{"formula": "Na4Yb2GeP4", "sg": "Cc", "xc": "DFT-r2SCAN", "V/N [Å3/atom]": 23}
{"formula": "Ba2RuH6", "sg": "Fm-3m", "xc": "DFT-r2SCAN", "V/N [Å3/atom]": 14}
{"formula": "orthorhombic Al3Ag5", "sg": "Amm2", "xc": "DFT-r2SCAN", "V/N [Å3/atom]": 16}
{"formula": "trigonal Ca2Sr", "sg": "P-3m1", "xc": "DFT-r2SCAN", "V/N [Å3/atom]": 47}
{"formula": "tetragonal TlAu2Li5", "sg": "I4/mmm", "xc": "DFT-r2SCAN", "V/N [Å3/atom]": 17}
{"formula": "trigonal CuAg2Pt3", "sg": "P-3m1", "xc": "DFT-PBEsol", "V/N [Å3/atom]": 15}
{"formula": "orthorhombic Pu2FrCl7", "sg": "Cmmm", "xc": "r²SCAN+U", "V/N [Å3/atom]": 34}
{"formula": "cubic InPt3C", "sg": "Pm-3m", "xc": "DFT-HSE06", "V/N [Å3/atom]": 15}
{"formula": "orthorhombic BeZn2Se3", "sg": "Cmc2_1", "xc": "r²SCAN+rVV10", "V/N [Å3/atom]": 20}
{"formula": "ZnBeTe2", "sg": "I-42d", "xc": "DFT-r2SCAN", "V/N [Å3/atom]": 25}
{"formula": "Sr2Al3GaS4Se4", "sg": "Pm", "xc": "r²SCAN+D4", "V/N [Å3/atom]": 25}
{"formula": "orthorhombic VPaAgS4", "sg": "Imma", "xc": "DFT-r2SCAN", "V/N [Å3/atom]": 22}
{"formula": "rhombohedral HfTaP3O12", "sg": "R3c", "xc": "DFT-r2SCAN", "V/N [Å3/atom]": 15}
{"formula": "Be4SeO7", "sg": "P63mc", "xc": "DFT-r2SCAN", "V/N [Å3/atom]": 8}
{"formula": "Mg4SiGeO8", "sg": "F-43m", "xc": "rigid-ion Morse (force field)", "V/N [Å3/atom]": 10}
{"formula": "monoclinic RuNiPd8V2", "sg": "C2/m", "case": "uniaxial strain ∥ [010]: +2.4%", "xc": "PET-OMat-S (machine-learned potential)", "V/N [Å3/atom]": 14}
{"formula": "rhombohedral ordered Hg0.4Cd0.6Te", "sg": "R3m", "case": "(11-20) biaxial strain, ε = -1%", "xc": "DFT-PBEsol", "V/N [Å3/atom]": 34}
{"formula": "hexagonal Ti4GeC2P", "sg": "P-6m2", "xc": "r²SCAN-L", "V/N [Å3/atom]": 13}
{"formula": "rhombohedral TlGa3B4O12", "sg": "R32", "xc": "r²SCAN+rVV10", "V/N [Å3/atom]": 9}
{"formula": "B2 GaCo", "case": "external pressure of 5 GPa", "xc": "vdW-DF3-opt2", "V/N [Å3/atom]": 11, "measured": "GaCo (Pm-3m) at ambient pressure: volume 11.92 Å³/atom (diffraction)"}
{"formula": "tetragonal AlGaBaSe4", "sg": "P4/nbm", "case": "(001) biaxial strain, ε = +1.5%", "xc": "DFT-HSE06", "V/N [Å3/atom]": 30}
{"formula": "monoclinic LaCaSrBaTe4", "sg": "P2/m", "xc": "DFT-r2SCAN", "V/N [Å3/atom]": 37}
{"formula": "HfxTi1−xO2 (x = 0.95)", "sg": "P2_1/c", "case": "random solid solution", "xc": "DFT-r2SCAN", "V/N [Å3/atom]": 11}
{"formula": "stannite copper cadmium germanium selenide", "case": "uniaxial strain ∥ [110]: +2.4%", "xc": "DFT-PBEsol", "V/N [Å3/atom]": 23}